Computed values

[r2SCAN+rVV10] CsMnF4 (cesium manganese fluoride) [P4/mbm]: average volume per atom = 16.5 Å³/atom [lab value: CsMnF4 (P4/nmm): volume 16.66 Å³/atom (diffraction)]
[r2SCAN+rVV10] rock-salt TlBr [Fm-3m]: effective hole mass m_h* along the direction of largest mass = 0.42 mₑ, VB1–VB2 splitting at the VBM = 1.74 eV, minimum interband spacing to the next-higher band over near-edge electron states = 2.09 eV, closest approach in energy of the top valence band to the next lower band around the VBM = 1.64 eV, heavier-carrier mean m* = 0.42 mₑ, ⟨m*⟩(heavier carrier)/⟨m*⟩(lighter carrier) = 1.30 [lab value: TlBr (cubic, Pm-3m): hole mass 0.7 m_e (polaron)]
[r2SCAN] Sc3MnCo4 intermetallic [Im-3m]: energy gain of the FM state over the most stable alternative spin configuration = 77 meV per magnetic atom
[PBEsol] HfNbSi (hafnium niobium silicide) [P3m1]: average volume per atom = 18.5 Å³/atom